Calculated properties

PBEsol, quasi-harmonic to first order, at constant pressure predicts that LaIrSi3 in I4mm has a heat capacity at constant pressure at 300 K by PBEsol of 114.5 J/(mol K). When it is measured, the heat capacity is 106 J/(mol K) (BaNiSn3-type tetragonal, ceramic, 300 K, relaxation calorimetry).

PET-MAD, harmonic (on a structure that the potential relaxed and DFT didn't) gives AcN in P63/mmc, no. 194 a ratio of the lowest phonon gap's upper edge to its lower (1 if there is no gap) by a learned potential of 1, a zero-point energy by a learned potential of 38.4 meV per atom, a vibrational entropy at 298 K by a learned potential of 65.4 J/(mol K) and a harmonic heat capacity at 298 K by a learned potential of 44.8 J/(mol K).

PBEsol, harmonic gives CuGeSc in P-62m, no. 189 a ratio of the lowest phonon gap's upper edge to its lower (1 if there is no gap) by PBEsol of 1, a zero-point energy by PBEsol of 33.8 meV per atom, a vibrational entropy at 298 K by PBEsol of 92.1 J/(mol K) and a harmonic heat capacity at 298 K by PBEsol of 69.9 J/(mol K).

PET-OMAD-S (machine-learned potential) gives MgZn3O4 in Cm a mean linear thermal expansion coefficient at 300 K of 3.394 10⁻⁶/K, a mean Grüneisen parameter at 300 K of 0.497, a heat capacity at constant pressure at 300 K of 158.48 J/(mol K) and an entropy at 298.15 K of 168.80 J/(mol K).

PET-OMAD-S (machine-learned potential) gives Ru3Ag in P4/mmm a lowest optical phonon at the zone centre (negative if imaginary) of 110.2 cm⁻¹, a mean linear thermal expansion coefficient at 300 K of 9.816 10⁻⁶/K, a mean Grüneisen parameter at 300 K of 2.500, a heat capacity at constant pressure at 300 K of 96.80 J/(mol K) and an entropy at 298.15 K of 131.92 J/(mol K).

a learned potential, harmonic, on a structure that the potential relaxed and DFT didn't gives HTa in Cccm, no. 66 (element: H) a ratio of the lowest phonon gap's upper edge to its lower (1 if there is no gap) by a learned potential of 5.29, a zero-point energy by a learned potential of 140.8 meV per atom, a vibrational entropy at 298 K by a learned potential of 37.6 J/(mol K), a mean frequency of H's vibrations by a learned potential of 1376 cm⁻¹ and a root-mean-square displacement of H along one axis at 298 K by a learned potential of 0.122 Å.

DFT (PBEsol) predicts that NTi has a mean linear thermal expansion coefficient at 300 K of 6.750 10⁻⁶/K, a mean Grüneisen parameter at 300 K of 1.845, a heat capacity at constant pressure at 300 K of 37.42 J/(mol K) and an entropy at 298.15 K of 29.96 J/(mol K). When it is measured, the linear thermal expansion coefficient is 9.35 10⁻⁶/K (cubic), the heat capacity is 36.2 J/(mol K) and the standard entropy is 7.24 cal/(mol K) (298 K, nonstoichiometric compound).

r²SCAN, harmonic predicts that GeHfV in I4/mmm, no. 139 (element: Ge) has a ratio of the lowest phonon gap's upper edge to its lower (1 if there is no gap) by r2SCAN of 1, a zero-point energy by r2SCAN of 35.8 meV per atom, a vibrational entropy at 298 K by r2SCAN of 89.4 J/(mol K), a harmonic heat capacity at 298 K by r2SCAN of 69.0 J/(mol K), a mean frequency of Ge's vibrations by r2SCAN of 213 cm⁻¹ and a root-mean-square displacement of Ge along one axis at 298 K by r2SCAN of 0.059 Å.

DFT (PBEsol) predicts that Heusler AlHfPd2 has a lowest optical phonon at the zone centre (negative if imaginary) of 81.45 cm⁻¹, a mean linear thermal expansion coefficient at 300 K of 11.77 10⁻⁶/K, a mean Grüneisen parameter at 300 K of 2.441, a heat capacity at constant pressure at 300 K of 99.56 J/(mol K) and an entropy at 298.15 K of 164.76 J/(mol K). Measurements on AlHfPd2 (Fm-3m) find a linear thermal expansion coefficient of 14 10⁻⁶/K (cubic Heusler, 293 to 723 K, high-temperature powder x-ray diffraction).

PET-OMAD-S (machine-learned potential) predicts that P2Ta in C2/m, no. 12 has a lowest optical phonon at the zone centre (negative if imaginary) of 131.9 cm⁻¹, a mean linear thermal expansion coefficient at 300 K of 4.689 10⁻⁶/K, a mean Grüneisen parameter at 300 K of 0.965, a heat capacity at constant pressure at 300 K of 65.37 J/(mol K) and an entropy at 298.15 K of 70.59 J/(mol K).

PET-OMAD-S (machine-learned potential) gives HfS2 in P21/c, no. 14 a lowest optical phonon at the zone centre (negative if imaginary) of 70.97 cm⁻¹, a mean linear thermal expansion coefficient at 300 K of 6.147 10⁻⁶/K, a mean Grüneisen parameter at 300 K of 0.576, a heat capacity at constant pressure at 300 K of 68.10 J/(mol K) and an entropy at 298.15 K of 89.01 J/(mol K).

PET-MAD, harmonic, at constant volume, on a structure that the potential relaxed and DFT didn't predicts that ThPaPt2 in P21/c has a harmonic heat capacity at 298 K by a learned potential of 98.0 J/(mol K).

PET-MAD, harmonic, at constant volume, on a structure that the potential relaxed and DFT didn't predicts that chalcopyrite CdP2Sn has a harmonic heat capacity at 298 K by a learned potential of 91.2 J/(mol K).

PET-OMAD-S (machine-learned potential) predicts that AlB2-type TaB2 in P6/mmm has a lowest optical phonon at the zone centre (negative if imaginary) of 388.7 cm⁻¹, a mean linear thermal expansion coefficient at 300 K of 7.555 10⁻⁶/K, a thermal expansion coefficient across the c axis at 300 K of -3.173 10⁻⁶/K, a thermal expansion coefficient along the c axis at 300 K of 29.01 10⁻⁶/K, a mean Grüneisen parameter at 300 K of 1.965 and a heat capacity at constant pressure at 300 K of 50.91 J/(mol K). Measurements on TaB2 (P6/mmm) find a linear thermal expansion coefficient of 8.2 10⁻⁶/K, a linear thermal expansion coefficient of 5.85 10⁻⁶/K (polycrystal, in the basal plane, 298 to 1023 K, high-temperature X-ray diffraction), a linear thermal expansion coefficient of 7.14 10⁻⁶/K (polycrystal, along c, 298 to 1023 K, high-temperature X-ray diffraction) and a heat capacity of 48.12 J/(mol K) (298.15 K).

PET-OMAD-S (machine-learned potential) predicts that ordered Ga0.5In0.5N in I-42d, no. 122 has a lowest optical phonon at the zone centre (negative if imaginary) of 133.6 cm⁻¹, a mean linear thermal expansion coefficient at 300 K of 4.163 10⁻⁶/K, a mean Grüneisen parameter at 300 K of 0.808, a heat capacity at constant pressure at 300 K of 37.84 J/(mol K) and an entropy at 298.15 K of 40.40 J/(mol K).

self-consistent phonons (a learned potential corrected by PBEsol, on DFT's structure as the potential relaxed it when warm) gives BaI3K in R3c, no. 161 a temperature from which it is stable by SCPH in a potential corrected to PBEsol of 0.0 K, a static frequency of the softest mode that doubles the cell at 300 K by SCPH in a potential corrected to PBEsol of 13 cm⁻¹, a static frequency of the lowest optical mode at Γ at 300 K by SCPH in a potential corrected to PBEsol of 26 cm⁻¹, a lowest static frequency in the superlattice at 300 K by SCPH in a potential corrected to PBEsol of 10 cm⁻¹, a vibrational entropy at 300 K by SCPH in a potential corrected to PBEsol of 290.0 J/(mol K) and a vibrational free energy at 300 K by SCPH in a potential corrected to PBEsol of -102.1 meV per atom.

DFT (PBEsol) predicts that NbRh in P4/mmm, no. 123 has a lowest optical phonon at the zone centre (negative if imaginary) of 158.9 cm⁻¹, a mean linear thermal expansion coefficient at 300 K of 8.060 10⁻⁶/K, a thermal expansion coefficient across the c axis at 300 K of 9.649 10⁻⁶/K, a thermal expansion coefficient along the c axis at 300 K of 4.883 10⁻⁶/K, a mean Grüneisen parameter at 300 K of 2.241 and a heat capacity at constant pressure at 300 K of 49.40 J/(mol K).

r²SCAN, harmonic, at constant volume predicts that Os2VAl in Fm-3m has a harmonic heat capacity at 298 K by r2SCAN of 89.2 J/(mol K).

PBEsol, quasi-harmonic to first order, at constant pressure, with the electrons' part, if any gives Ga7Pt3 in Im-3m, no. 229 a heat capacity at constant pressure at 300 K by PBEsol of 246 J/(mol K).

PET-MAD, quasi-harmonic to first order, at constant pressure (on a structure that the potential relaxed and DFT didn't) predicts that O4ThTi in I41/amd, no. 141 has a heat capacity at constant pressure at 300 K by a learned potential of 118.8 J/(mol K).

DFT (PBEsol) gives BeHgS2 in P-4m2, no. 115 a lowest optical phonon at the zone centre (negative if imaginary) of 66.15 cm⁻¹, a mean linear thermal expansion coefficient at 300 K of 6.302 10⁻⁶/K, a mean Grüneisen parameter at 300 K of 0.771, a heat capacity at constant pressure at 300 K of 85.60 J/(mol K) and an entropy at 298.15 K of 116.84 J/(mol K).

PET-OMAD-S (machine-learned potential) gives ZrHfN2 in R-3m a lowest optical phonon at the zone centre (negative if imaginary) of 146.1 cm⁻¹, a mean linear thermal expansion coefficient at 300 K of 6.257 10⁻⁶/K, a thermal expansion coefficient across the c axis at 300 K of 8.898 10⁻⁶/K, a thermal expansion coefficient along the c axis at 300 K of 0.976 10⁻⁶/K, a mean Grüneisen parameter at 300 K of 1.690 and a heat capacity at constant pressure at 300 K of 79.12 J/(mol K).

PET-OMAD-S (machine-learned potential) predicts that Cu2LiSi in Fm-3m, no. 225 has a lowest optical phonon at the zone centre (negative if imaginary) of 130.9 cm⁻¹, a mean linear thermal expansion coefficient at 300 K of 19.87 10⁻⁶/K, a mean Grüneisen parameter at 300 K of 2.040, a heat capacity at constant pressure at 300 K of 90.52 J/(mol K) and an entropy at 298.15 K of 111.16 J/(mol K).

r²SCAN+U, harmonic, at constant volume predicts that ScTiO3 in Pnma has a harmonic heat capacity at 298 K by r2SCAN+U of 95.5 J/(mol K).

PBEsol, quasi-harmonic to first order, at constant pressure gives Au4Hg2Tl in R-3m, no. 166 a heat capacity at constant pressure at 300 K by PBEsol of 184.8 J/(mol K).

DFT (PBEsol) gives ordered In0.25Al0.75As in R3m, no. 160 a lowest optical phonon at the zone centre (negative if imaginary) of 41.11 cm⁻¹, a mean linear thermal expansion coefficient at 300 K of 4.413 10⁻⁶/K, a mean Grüneisen parameter at 300 K of 0.575, a heat capacity at constant pressure at 300 K of 45.26 J/(mol K) and an entropy at 298.15 K of 60.64 J/(mol K).

PET-OMAD-S (machine-learned potential) gives Be in P63/mmc, no. 194 a lowest optical phonon at the zone centre (negative if imaginary) of 466.3 cm⁻¹, a mean linear thermal expansion coefficient at 300 K of 12.77 10⁻⁶/K, a thermal expansion coefficient across the c axis at 300 K of 13.85 10⁻⁶/K, a thermal expansion coefficient along the c axis at 300 K of 10.61 10⁻⁶/K, a mean Grüneisen parameter at 300 K of 1.374 and a heat capacity at constant pressure at 300 K of 15.92 J/(mol K). In the lab, Be (P63/mmc) shows a linear thermal expansion coefficient of 11.5 10⁻⁶/K (fibre), a linear thermal expansion coefficient of 12.3 10⁻⁶/K (hcp, in the basal plane, 293 K), a linear thermal expansion coefficient of 11 10⁻⁶/K (A3, single crystal, along c), a Grüneisen parameter of 1.17 and a heat capacity of 16.98 J/(mol K) (298 K).

DFT (PBEsol) gives ordered Si0.5Sn0.5 in R-3m, no. 166 a lowest optical phonon at the zone centre (negative if imaginary) of 51.43 cm⁻¹, a mean linear thermal expansion coefficient at 300 K of 0.466 10⁻⁶/K, a mean Grüneisen parameter at 300 K of 0.051, a heat capacity at constant pressure at 300 K of 22.98 J/(mol K) and an entropy at 298.15 K of 33.44 J/(mol K).

a learned potential, harmonic, on a structure that the potential relaxed and DFT didn't predicts that Ge4Ir2S5 in Cmc21, no. 36 has a ratio of the lowest phonon gap's upper edge to its lower (1 if there is no gap) by a learned potential of 1.08, a zero-point energy by a learned potential of 44.3 meV per atom and a vibrational entropy at 298 K by a learned potential of 283 J/(mol K).

PET-OMAD, quasi-harmonic to first order, at constant pressure (on a structure that the potential relaxed and DFT didn't) predicts that AlHf3N in Cmcm, no. 63 has a heat capacity at constant pressure at 300 K by a learned potential of 111.0 J/(mol K). When AlHf3N (phase not stated) is measured, the heat capacity is 124 J/(mol K) (ceramic, 298 K).

PBEsol, harmonic predicts that orthorhombic CaO3Ti (element: Ti) has a zero-point energy by PBEsol of 62.9 meV per atom, a vibrational entropy at 298 K by PBEsol of 96.5 J/(mol K), a harmonic heat capacity at 298 K by PBEsol of 98.5 J/(mol K), a mean frequency of Ti's vibrations by PBEsol of 290 cm⁻¹ and a root-mean-square displacement of Ti along one axis at 298 K by PBEsol of 0.075 Å. Experiment gives it a standard entropy of 93.63 J/(mol K) (perovskite, 298 K) and a heat capacity of 97.709 J/(mol K) (perovskite, 298 K).

DFT (PBEsol) predicts that ordered Mg0.75Cd0.25Te in Cm, no. 8 has a mean electronic relative permittivity of 6.192, a mean linear thermal expansion coefficient at 300 K of 2.710 10⁻⁶/K, a mean Grüneisen parameter at 300 K of 0.261, a heat capacity at constant pressure at 300 K of 47.44 J/(mol K), an entropy at 298.15 K of 82.88 J/(mol K) and a long-wavelength refractive index (mean over directions) of 2.488.